First-principles data

At the DFT-LDA level, Hf2 Nb1 S5 Te1 (P3m1) (remark: doubtful: it includes the strain energy of another functional's geometry) shows an E_f of -1.32 eV/atom.
At the MS-PBEl level, Zr5Cd (P4/mmm) shows an E_f of -0.06 eV/atom.
At the HSE level, holes in As1 Nd1 O1 Ru1 (P4/nmm) shows a thermopower at 900 K for a doping level of 1e+18 cm⁻³ of 5 μV K⁻¹, a thermopower at 900 K for a doping level of 1e+19 cm⁻³ of 5 μV K⁻¹, a thermopower at 900 K for a doping level of 1e+20 cm⁻³ of 5 μV K⁻¹ and a thermopower at 900 K for a doping level of 1e+21 cm⁻³ of 5 μV K⁻¹.
At the r²SCAN+rVV10 level, C13H8Cl4N2 (P-1) shows a mean atomic volume of 12.6 Å^3/atom.
According to r²SCAN+rVV10, C7H7BrN2O (P2_1) has an average C Bader charge of 0.33 e, an average H Bader charge of 0.25 e, an average O Bader charge of -1.30 e, an average N Bader charge of -1.33 e and an average Br Bader charge of -0.09 e.
At the r²SCAN+rVV10 with HSE06 band edges level, a rock-salt MgO (100)/half-Heusler LiAlGe (100) junction shows a hole barrier from the film into the substrate of -4.32 eV and an electron barrier from the substrate into the film of 2.05 eV.
According to r²SCAN+rVV10, As1 Se3 Sn1 (P6_3mc) has a Sn-5s N(EF) per eV per Sn atom of 0.56, a Sn-5p N(EF) per eV per Sn atom of 0.11, an As-4s N(EF) per eV per As atom of 0.073, an As-4p N(EF) per eV per As atom of 0.20 and a Se-4p N(EF) per eV per Se atom of 0.50.
At the r²SCAN level, LaIr2B2N (I4/mmm) shows a La-5d N(EF) per eV per La atom of 0.24, a La-4f N(EF) per eV per La atom of 0.035, an Ir-5d N(EF) per eV per Ir atom of 0.17, a B-2p N(EF) per eV per B atom of 0.091 and a N-2p N(EF) per eV per N atom of 0.074.
At the r²SCAN level, Ag4 O5 Te1 (I4/m) shows an elastic modulus c16 of 1.8 GPa.
According to r²SCAN, TiMoZn4 (F-43m) has an electron-phonon resistivity at 300 K of 45.2 micro-ohm cm.
At the r²SCAN level, Ba3 Ga1 O9 Sn2 (P-3m1) shows a 5s-projected electron count per Sn site in the occupied bands of 0.6, a centre of gravity of the occupied Sn 5s states with respect to the Fermi energy of -6.54 eV, a 5p-projected electron count per Sn site in the occupied bands of 0.9, a centre of gravity of the occupied Sn 5p states with respect to the Fermi energy of -3.78 eV, a 2p-projected electron count per O site in the occupied bands of 5.1 and a centre of gravity of the occupied O 2p states with respect to the Fermi energy of -1.63 eV.
Experiment gives GeS2 (I-42d) a volume of 22.88 Å³/atom (diffraction). At the r²SCAN+rVV10 level, GeS2 (P6222) shows a mean atomic volume of 29.1 Å^3/atom.
According to r²SCAN+U, Li3 Ni1 O8 P2 (C2/m) has a minimum P–O interatomic distance of 1.51 Å, a minimum Li–O interatomic distance of 1.90 Å and a minimum Ni–O interatomic distance of 1.96 Å.
According to HSE, ordered BeZnS0.5Te1.5 (Pm) has a theoretical bandgap energy of 2.04 eV.
According to r²SCAN+U+rVV10, As1 Cl6 Co1 Tl1 (P312) has an energy above hull (E_hull) of 75 meV per atom, a D_calc of 3.68 g/cm³ and a heat of formation with spin-orbit effects included of -0.889 eV/atom.
At the r²SCAN level, Mg14CoBi (P-6m2) shows an elastic modulus c11 of 74.0 GPa, an elastic modulus c12 of 33.0 GPa, an elastic modulus c13 of 22.3 GPa, an elastic modulus c33 of 77.8 GPa and an elastic modulus c44 of 18.6 GPa.
According to r²SCAN+rVV10 with HSE06 band edges, I-42d ZnSiAs2(110) on Pnma Sb2S3(100) has a hole barrier from the film into the substrate of 0.84 eV and an electron barrier from the substrate into the film of 0.75 eV.
At the r²SCAN level, La1 O12 Sb5 (R-3m) shows an electron mass m* in the basal (ab) plane of 1.4 m_0 and an electron effective mass me* along the c direction of 1.8 m_0.
At the r²SCAN level, a neutral antimony-on-arsenic antisite (site 1 of 2) in ordered GaP0.25As0.5Sb0.25 (Pm) (32-atom cell) shows an average outward relaxation of the first-neighbor shell around the defect of 0.126 Å and a largest displacement magnitude among host-lattice atoms of 0.140 Å.
At the r²SCAN level, La3 Pd1 Sb2 (Pnma) (remark: the magnetic order is undecided) shows a total magnetic moment per atom of 0.26 μ_B/atom.
At the HSE level, a missing selenium atom in Ba1 Ga2 Se4 (Cccm) (site 8l at 0.24 0.91 0) shows a charge-state transition level (−/2−) referenced to the VBM of 2.81 eV and a charge-state transition level (−/2−) under the CBM of 0.00 eV.
At the r²SCAN level, F8 Li1 Zn3 (Cm) shows a magnetization of 0.074 T and a Fermi-level spin polarization of -59 %.
At the v2-sregTM level, Ga3 N4 Y1 (I-42m) shows a theoretical smallest valence-to-conduction band gap at the same k-point of 2.092 eV.
According to r²SCAN+U, Ba4UTi3O12 (I4/mmm) has an electron mass m* in the basal (ab) plane of 2.4 m_0 and an electron effective mass me* along the c direction of 0.89 m_0.
According to r²SCAN+rVV10, Fr1 Li1 Mn1 Se2 (I-4m2) has a m*_DOS (electrons) of 1.1 m_0, a CB effective density of states at 300 K of 2.7e+19 cm^-3, an energy separation to the next conduction band of the same spin of 0.06 eV, a hole mass of 1.3 m_0, a DOS effective mass m*_DOS (holes) of 1.2 m_0 and an effective valence band density of states (300 K) of 3.2e+19 cm^-3.
According to r²SCAN, Cr1 Na4 O5 (I4) has a mean atomic volume of 11.9 Å^3/atom.
According to r²SCAN, Zr5Sb3 (P63/mcm) has a 4d-projected electron count per Zr site in the occupied bands of 3.3, a centre of gravity of the occupied Zr 4d states with respect to the Fermi energy of -2.08 eV, a 5s-projected electron count per Sb site in the occupied bands of 1.4, a centre of gravity of the occupied Sb 5s states with respect to the Fermi energy of -10.55 eV, a 5p-projected electron count per Sb site in the occupied bands of 3.6 and a centre of gravity of the occupied Sb 5p states with respect to the Fermi energy of -3.95 eV.
At the r²SCAN shifted to the HSE06 gap level, Be2 H8 Li1 Y1 (P-3m1) shows a direct absorption edge (α = 1 μm⁻¹) of 4.52 eV, a theoretical onset energy in excess of the band gap Eg of 0.21 eV, a direct absorption edge (α = 10 μm⁻¹) of 4.67 eV, an absorption coefficient at 589 nm from direct transitions of 0.00 per μm and a photovoltaic efficiency limit of a 0.5 μm film from direct optical transitions of 0.0 %.
According to r²SCAN, a pair made of a missing oxygen atom and gallium incorporated on the aluminum sublattice in sapphire (aluminum(III) oxide) has a charge-state transition level (2+/0) referenced to the VBM of 2.39 eV, an acceptor ionization energy (0/−) of 6.34 eV and a charge-state transition level (−/2−) referenced to the VBM of 6.63 eV.
According to r²SCAN, Pt2 Sc3 Si3 (Cmcm) has a ρλ along the worst axis of 44.7 ×10⁻¹⁶ Ω m².
According to r²SCAN, I1 N2 Nd1 Pu1 (P2_1/m) has a mean atomic volume of 23.9 Å^3/atom.
According to MACE-MPA-0 (machine-learned potential), ordered Mg0.2Cd0.8S0.6Te0.4 (R3m) has a mean atomic volume of 30.0 Å^3/atom.